Calculated properties

CFeMo (space group Fdd2) by r2SCAN → largest site-resolved magnetic moment 2.54 Bohr magnetons, magnetization 0.85 T, modulus of the electron spin polarization P(E_F) 40 %, FM stabilisation energy against the most favourable competing order 24 meV per magnetic atom
Ag₂Cu₂O₅Se (space group P-1) by r2SCAN+rVV10 → largest site-resolved magnetic moment 0.59 Bohr magnetons, magnetization 0.00 T
CdMnGeO4 (space group P4122) by r2SCAN+U+rVV10 → largest site-resolved magnetic moment 4.21 Bohr magnetons, magnetization 0.00 T, FM stabilisation energy against the most favourable competing order -12 meV per magnetic atom
Ni₂S₄Ti (space group Cm) by r2SCAN → largest site-resolved magnetic moment 1.23 Bohr magnetons, magnetization 0.00 T
Ba4MnNb3O12 (space group Im-3m) by r2SCAN → largest site-resolved magnetic moment 4.13 Bohr magnetons, magnetization 0.17 T, modulus of the electron spin polarization P(E_F) 100 %, FM stabilisation energy against the most favourable competing order 18 meV per magnetic atom
IrLaO₅Y (space group P2/m) by r2SCAN → largest site-resolved magnetic moment 0.78 Bohr magnetons, magnetization 0.00 T, modulus of the electron spin polarization P(E_F) 0.00 %, FM stabilisation energy against the most favourable competing order -24 meV per magnetic atom
Ir₂Ni₂S₅ (space group I-4) by r2SCAN+rVV10 (remark: the magnetic order is undecided) → largest site-resolved magnetic moment 1.01 Bohr magnetons, magnetization 0.03 T, modulus of the electron spin polarization P(E_F) 1 %
H₄HfV (space group P4/mmm) by r2SCAN → largest site-resolved magnetic moment 1.39 Bohr magnetons, magnetization 0.47 T, modulus of the electron spin polarization P(E_F) 5 %, FM stabilisation energy against the most favourable competing order 93 meV per magnetic atom
BaCr2As2 (space group I4/mmm) by PBEsol → largest site-resolved magnetic moment 1.93 Bohr magnetons, magnetization 0.00 T, modulus of the electron spin polarization P(E_F) 0.00 %, FM stabilisation energy against the most favourable competing order -133 meV per magnetic atom; vs observed: ordered moment 1.88 μB (ThCr2Si2 type tetragonal, for Cr, 2 K, powder neutron diffraction)
AsCrZr (space group Pnma) by r2SCAN → largest site-resolved magnetic moment 2.93 Bohr magnetons, magnetization 0.00 T, modulus of the electron spin polarization P(E_F) 0.00 %, FM stabilisation energy against the most favourable competing order -194.1 meV per magnetic atom
Ti2TcFe (space group R-3m) by r2SCAN (remark: the magnetic order is undecided) → largest site-resolved magnetic moment 1.76 Bohr magnetons, magnetization 0.00 T, modulus of the electron spin polarization P(E_F) 0.00 %, FM stabilisation energy against the most favourable competing order 0.0 meV per magnetic atom
La₂O₅V (space group P2₁/c) by r2SCAN+U (remark: the magnetic order is undecided) → largest site-resolved magnetic moment 0.75 Bohr magnetons, magnetization 0.00 T, FM stabilisation energy against the most favourable competing order 0.0 meV per magnetic atom
AuB₄Mn₄ (space group Immm) by PBEsol → largest site-resolved magnetic moment 1.57 Bohr magnetons, magnetization 0.00 T, modulus of the electron spin polarization P(E_F) 0.00 %, FM stabilisation energy against the most favourable competing order -9 meV per magnetic atom
In₃O₆V (space group Ia-3) by r2SCAN+U → largest site-resolved magnetic moment 1.59 Bohr magnetons, magnetization 0.00 T, FM stabilisation energy against the most favourable competing order -1.9 meV per magnetic atom
Ca8ZnBeFe6Si16O48 (space group C2) by r2SCAN+U (remark: the magnetic order is undecided) → largest site-resolved magnetic moment 3.49 Bohr magnetons, magnetization 0.10 T, FM stabilisation energy against the most favourable competing order -1 meV per magnetic atom
Br₂Nb (space group I4/m) by optB86b-vdW (remark: the magnetic order is undecided) → largest site-resolved magnetic moment 0.25 Bohr magnetons, magnetization 0.04 T, modulus of the electron spin polarization P(E_F) 2 %, FM stabilisation energy against the most favourable competing order 0.0 meV per magnetic atom
CIrMn₃ (space group Pm-3m) by r2SCAN → largest site-resolved magnetic moment 2.84 Bohr magnetons, magnetization 0.00 T, modulus of the electron spin polarization P(E_F) 0.00 %, FM stabilisation energy against the most favourable competing order -209 meV per magnetic atom
GeNY₃ (space group P4/mbm) by PBEsol (remark: the magnetic order is undecided) → largest site-resolved magnetic moment 0.06 Bohr magnetons, magnetization 0.06 T, modulus of the electron spin polarization P(E_F) 7 %
CoNi₄Ra₂Si₄ (space group C2/m) by r2SCAN (remark: the magnetic order is undecided) → largest site-resolved magnetic moment 0.66 Bohr magnetons, magnetization 0.03 T, modulus of the electron spin polarization P(E_F) 17 %, FM stabilisation energy against the most favourable competing order -2 meV per magnetic atom
BeNiO₂ (space group P2/m) by HSE06 → largest site-resolved magnetic moment 1.72 Bohr magnetons, magnetization 0.00 T, FM stabilisation energy against the most favourable competing order -3 meV per magnetic atom
Mo₂O₅Sr₂ (space group I4/mmm) by r2SCAN → largest site-resolved magnetic moment 0.93 Bohr magnetons, magnetization 0.00 T, modulus of the electron spin polarization P(E_F) 0.00 %, FM stabilisation energy against the most favourable competing order -49 meV per magnetic atom
Co₂La₂S₅ (space group Pnma) by r2SCAN+rVV10 → largest site-resolved magnetic moment 2.30 Bohr magnetons, magnetization 0.00 T, FM stabilisation energy against the most favourable competing order -52 meV per magnetic atom
GaLi₂Mn₂Te₅ (space group C2) by r2SCAN → largest site-resolved magnetic moment 4.26 Bohr magnetons, magnetization 0.34 T, modulus of the electron spin polarization P(E_F) 100 %, FM stabilisation energy against the most favourable competing order 29 meV per magnetic atom
Fe₂Pd₅ (space group C2/c) by r2SCAN → largest site-resolved magnetic moment 3.48 Bohr magnetons, magnetization 0.96 T, modulus of the electron spin polarization P(E_F) 66 %, FM stabilisation energy against the most favourable competing order 47 meV per magnetic atom
AlMo₃O₆ (space group P1) by r2SCAN → largest site-resolved magnetic moment 0.50 Bohr magnetons, magnetization 0.00 T
Be₂Cu₂O₅ (space group P1) by r2SCAN → largest site-resolved magnetic moment 0.62 Bohr magnetons, magnetization 0.00 T, FM stabilisation energy against the most favourable competing order -69 meV per magnetic atom
Be₄NiO₅ (space group Pmn2₁) by r2SCAN → largest site-resolved magnetic moment 1.56 Bohr magnetons, magnetization 0.00 T, FM stabilisation energy against the most favourable competing order -95 meV per magnetic atom
Al₆Ni₅O₁₄ (space group P-1) by r2SCAN → largest site-resolved magnetic moment 1.63 Bohr magnetons, magnetization 0.00 T, FM stabilisation energy against the most favourable competing order -51 meV per magnetic atom
Cu₄GaMn (space group P-3m1) by r2SCAN → largest site-resolved magnetic moment 3.66 Bohr magnetons, magnetization 0.00 T, modulus of the electron spin polarization P(E_F) 0.00 %, FM stabilisation energy against the most favourable competing order -181 meV per magnetic atom
Cu₉HgMnRbS₁₃Sb₄ (space group P1) by HSE06 → largest site-resolved magnetic moment 4.25 Bohr magnetons, magnetization 0.09 T
As₈CrIn₇S₃₂ (space group C2) by r2SCAN+rVV10 (remark: the magnetic order is undecided) → largest site-resolved magnetic moment 2.59 Bohr magnetons, magnetization 0.03 T, FM stabilisation energy against the most favourable competing order 0.0 meV per magnetic atom
FeI₅Tl₃ (space group P2₁/m) by r2SCAN+U+rVV10 (remark: the magnetic order is undecided) → largest site-resolved magnetic moment 3.56 Bohr magnetons, magnetization 0.05 T, FM stabilisation energy against the most favourable competing order -9 meV per magnetic atom